formula & space group & method & result & experiment \\
\hline
L12 NaPb$_3$ & - & DFT (r2SCAN) & volumetric mass density 9.15 g/cm3; formation energy with respect to competing phases -19 meV per atom; cohesion energy 2.55 eV/atom; electronic density of states at the Fermi level N(E$_F$) 0.50 per eV per atom & - \\
Ba2VH6 & Fm-3m & DFT (r2SCAN) & volumetric mass density 4.14 g/cm3; formation energy with respect to competing phases -69 meV per atom; cohesion energy 3.12 eV/atom & - \\
ordered Mg$_{0.5}$Cd$_{0.5}$O & R$\bar{3}$m & DFT (r2SCAN) & volumetric mass density 6.27 g/cm3; formation energy with respect to competing phases 59 meV per atom; cohesion energy 4.17 eV/atom & - \\
B2 HfRu & Pm-3m & DFT (PBEsol) & volumetric mass density 14.11 g/cm3; average nearest-neighbor distance 2.775 Å; a 3.204 Å; average nearest-neighbor distance at the 8-coordinate Hf site 2.775 Å & a = 3.233 Å (diffraction) \\
MnO(OH) & P1 & r2SCAN+U+rVV10 & volumetric mass density 3.96 g/cm3 & MnO(OH) (manganite, P21/c): density = 4.33 g/cm³ (given as specific gravity) \\
RbScF4 & P4/mmm & DFT (r2SCAN) & volumetric mass density 3.18 g/cm3; formation energy with respect to competing phases 40 meV per atom; cohesion energy 5.23 eV/atom & - \\
ZrIr2Be2 & I4/mmm & DFT (r2SCAN) & volumetric mass density 11.98 g/cm3; cohesion energy 6.22 eV/atom; electronic density of states at the Fermi level N(E$_F$) 0.29 per eV per atom & - \\
EuMoCN & R3m & DFT (PBE) & volumetric mass density 9.04 g/cm3; formation energy with respect to competing phases 265 meV per atom; cohesion energy 5.65 eV/atom; electronic density of states at the Fermi level N(E$_F$) 0.51 per eV per atom & - \\
B1 carborundum & - & DFT (r2SCAN) & volumetric mass density 4.069 g/cm3; average nearest-neighbor distance 2.015 Å; a 4.030 Å; minimum nearest-neighbour distance for Si 2.015 Å & SiC (alpha, P63mc): density = 3.15 g/cm³ (single crystal) \\
Hf$_3$Zr$_3$N & R$\bar{3}$ & DFT (PBEsol) & volumetric mass density 10.03 g/cm3; electronic density of states at the Fermi level N(E$_F$) 0.81 per eV per atom & - \\
Y$_2$PBr$_2$ & P$\bar{3}$m1 & rev-vdW-DF2 & volumetric mass density 4.59 g/cm3; formation energy with respect to competing phases -73 meV per atom; electronic density of states at the Fermi level N(E$_F$) 0.26 per eV per atom & - \\
Tl$_2$SnTe$_2$ & P$\bar{3}$m1 & r2SCAN+rVV10 & volumetric mass density 7.57 g/cm3; cohesion energy 2.92 eV/atom; electronic density of states at the Fermi level N(E$_F$) 0.024 per eV per atom & - \\
BaAlPa$_2$N$_5$ & Immm & DFT (r2SCAN) & volumetric mass density 9.04 g/cm3; formation energy with respect to competing phases 59 meV per atom; cohesion energy 6.36 eV/atom & - \\
Na5InS4 & P21/m & r2SCAN+rVV10 & volumetric mass density 2.62 g/cm3; formation energy with respect to competing phases -15 meV per atom; cohesion energy 3.29 eV/atom & - \\
RbAuS & P$\bar{6}$m2 & r2SCAN+rVV10 & volumetric mass density 6.66 g/cm3; cohesion energy 3.28 eV/atom; electronic density of states at the Fermi level N(E$_F$) 0.037 per eV per atom & - \\
Ti$_2$Cu$_5$In & P4/mmm & DFT (r2SCAN) & volumetric mass density 7.75 g/cm3; cohesion energy 3.86 eV/atom; electronic density of states at the Fermi level N(E$_F$) 0.69 per eV per atom & - \\